At the r²SCAN level, CsIF6 [#148] shows a lattice parameter a of 7.996 Å, a lattice parameter c of 8.205 Å, a density of 4.099 g/cm^3 and an avg. NN distance r_NN of 2.139 Å. According to r²SCAN, Al3P2As [#36] has a lattice parameter a of 3.913 Å, a length of lattice vector b of 20.33 Å and a lattice parameter c of 6.428 Å. According to HSE, EuGe2-type SrGe2 has a lattice parameter a of 4.136 Å and a lattice parameter c of 5.161 Å. Measurements on it find a = 4.104, c = 5.165 Å (diffraction). According to r²SCAN, Al2TaNbO8 [#8] has a lattice parameter a of 12.14 Å, a length of lattice vector b of 3.773 Å, a lattice parameter c of 6.472 Å, a density of 5.364 g/cm^3, an avg. NN distance r_NN of 1.861 Å and a conventional-cell β of 107.8 degrees. According to r²SCAN, PtAg [R-3m] (+0.5% biaxial strain in the (0001) plane) has a lattice parameter a of 2.811 Å, a lattice parameter c of 28.30 Å, a density of 15.58 g/cm^3, an avg. NN distance r_NN of 2.811 Å, a distance from silver to the closest atom in its first coordination shell of 2.811 Å and a maximum first-shell bond length around silver of 2.899 Å. According to GGA-PBEsol, S on the O site (site 4 of 6) in Ca2AgTeO6 [#1] (1 out of 18) has a lattice parameter a of 5.457 Å, a length of lattice vector b of 5.785 Å, a lattice parameter c of 5.904 Å and a relative change in mean atomic volume of 4.135 %. At the r²SCAN level, LaYCo [#71] shows a lattice parameter a of 3.619 Å, a length of lattice vector b of 7.234 Å, a lattice parameter c of 11.94 Å, a density of 6.092 g/cm^3, an avg. NN distance r_NN of 2.681 Å and a distance from cobalt to the closest atom in its first coordination shell of 2.608 Å. At the r²SCAN level, ZrTi3S8 [R-3m] (at 3 GPa) shows a lattice parameter a of 6.848 Å, a lattice parameter c of 17.45 Å, a density of 3.454 g/cm^3, an avg. NN distance r_NN of 2.427 Å, a distance from zirconium to the closest atom in its first coordination shell of 2.528 Å and a maximum first-shell bond length around zirconium of 2.528 Å. According to r²SCAN, TeO3 [R-3c] has a lattice parameter a of 4.936 Å, a lattice parameter c of 13.06 Å, a density of 6.349 g/cm^3, an avg. NN distance r_NN of 1.914 Å and an average nearest-neighbor distance around Te (CN = 6) of 1.914 Å. Experiment gives TeO3 (R-3c) a = 4.908, c = 13.061 Å (diffraction) and a density of 5.1 g/cm³. According to r²SCAN, C on the B site (9-fold site) in Ba2Pd5B4 [#12] (1 out of 12) has a lattice parameter a of 10.33 Å, a length of lattice vector b of 5.670 Å, a lattice parameter c of 7.606 Å, an average distance from the dopant site to its 2 nearest neighbors of 1.516 Å and a relative change in mean atomic volume of 0.293 %. At the r²SCAN level, Al2SiO [#122] shows a lattice parameter a of 4.874 Å, a lattice parameter c of 10.39 Å, a density of 2.638 g/cm^3 and an avg. NN distance r_NN of 2.070 Å. According to r²SCAN, Pd2AuMg [#131] has a lattice parameter a of 6.478 Å, a lattice parameter c of 6.075 Å, a density of 11.31 g/cm^3, an avg. NN distance r_NN of 2.719 Å, a distance from palladium to the closest atom in its first coordination shell of 2.689 Å and a maximum first-shell bond length around palladium of 3.340 Å.